Calculated properties

crystal & symmetry & case & method & remark & result & measured \\
\hline
C$_{16}$H$_{12}$Cu$_2$HgI$_4$N$_2$S & C2/c & - & r2SCAN+rVV10 shifted to the HSE06 gap & - & n (λ = 589 nm, E at 28° to a) 2.08; n (E ∥ b, λ = 589 nm) 2.12; refractive index at 589 nm at 22° to the c axis 2.41 & - \\
Pt$_8$Rh$_2$Sb & C2/m & - & DFT-r2SCAN & - & N(E$_F$) with SOC 1.12 per eV per atom & - \\
Bi$_4$O$_7$ & P$\bar{1}$ & +2% isotropic strain within the (001) plane & GW (G0W0@r2SCAN) & - & calculated bandgap 2.33 eV & unstrained Bi4O7 (P-1): band gap 1.82 eV (powder, UV-vis diffuse reflectance) \\
CoLa$_2$P & Amm2 & - & DFT-r2SCAN & - & reflectance at 450 nm 40 %; reflectance at 550 nm 46 %; reflectance at 633 nm 47 %; reflectance at 650 nm 48 % & - \\
CdAuCa & Pnma & - & DFT-r2SCAN & - & magnetic moment 0.00 μB/atom & - \\
K4Hf5O12 & P-3m1 & at 600 K & DFT-r2SCAN & - & median mean free path of heat-carrying phonons 9.1 nm; κ-weighted median phonon speed 2.6 km s⁻¹; median lifetime of heat-carrying phonons 3.3 ps & - \\
beta-As2Te3 & R-3m & sheet, 2 layers & r2SCAN+D3(BJ) & - & hole effective mass (harmonic mean over directions) 0.298 m0 & - \\
NiNb$_7$ & R$\bar{3}$m & -0.5% axial strain in the [11$\bar{2}$0] direction & DFT-HSE06 & - & cell volume per atom 16.9 Å^3/atom & - \\
MoZr$_2$O$_6$ & P$\bar{1}$ & - & r2SCAN+U and HSE06 & - & highest polar LO phonon frequency 781 cm^-1 & - \\
Ba$_7$PdB$_6$O$_{18}$ & R$\bar{3}$ & electrons & HSE06 + spin-orbit coupling & The electrons are so heavy that they may hop rather than move in bands, which the calculation assumes & Seebeck coefficient S at T = 300 K and doping concentration 1e+18 cm⁻³ -777 μV K⁻¹; Seebeck coefficient S at T = 300 K and doping concentration 1e+19 cm⁻³ -578 μV K⁻¹; Seebeck coefficient S at T = 300 K and doping concentration 1e+20 cm⁻³ -379 μV K⁻¹; Seebeck coefficient S at T = 300 K and doping concentration 1e+21 cm⁻³ -174 μV K⁻¹ & - \\
YTiN2 & R-3m & - & PET-MAD-S 1.6 (machine-learned potential) & - & lowest zone-center optical phonon frequency (negative if imaginary) 179.7 cm^-1 & - \\
Ag$_3$SF & C2/m & - & DFT-r2SCAN & - & bulk modulus K 44 GPa & - \\
MgCoFe$_2$Ti$_3$P$_6$O$_{24}$ & P1 & - & DFT-HSE06 & - & highest Fe on-site moment magnitude within atom-centered spheres 3.47 μ_B; highest Co on-site moment magnitude within atom-centered spheres 2.60 μ_B; highest Ti on-site moment magnitude within atom-centered spheres 0.68 μ_B & - \\
MnTl$_3$Na$_3$Cl$_8$ & R$\bar{3}$m & - & r2SCAN+U+rVV10 & - & absolute local spin moment on Mn including SOC 4.52 μ_B & - \\
Mg$_3$TeSe$_2$ & Cc & electrons & HSE06 + spin-orbit coupling & - & Seebeck coefficient S at T = 300 K and doping concentration 1e+18 cm⁻³ -288 μV K⁻¹; Seebeck coefficient S at T = 300 K and doping concentration 1e+19 cm⁻³ -116 μV K⁻¹; Seebeck coefficient S at T = 300 K and doping concentration 1e+20 cm⁻³ -32 μV K⁻¹ & - \\
Ba2BiV2O7(PO4) & P21/c & - & DFT-r2SCAN & - & E$_f$ -2.71 eV atom⁻¹ & - \\